Computed values

r2SCAN+U, quasi-harmonic to first order, at constant pressure, with the electrons' part, if any run on Mn3V2O8 (space group Cmce) finished: Cp(300 K) from r2SCAN+U = 250 J/(mol K)
r2SCAN+U, quasi-harmonic to first order, at constant pressure, with the electrons' part, if any run on Ca8PbCu7F32 (space group Cmmm) finished: Cp(300 K) from r2SCAN+U = 1056 J/(mol K)
r2SCAN+U, quasi-harmonic to first order, at constant pressure, with the electrons' part, if any run on CuCrO2 (space group P63/mmc) finished: Cp(300 K) from r2SCAN+U = 74.8 J/(mol K); vs expt.: CuCrO2 (R-3m): heat capacity 76.52 J/(mol K) (powder, 298.15 K, DSC and drop calorimetry)
r2SCAN+U, quasi-harmonic to first order, at constant pressure, with the electrons' part, if any run on Li2VO3 (space group C2/m) finished: Cp(300 K) from r2SCAN+U = 114.0 J/(mol K)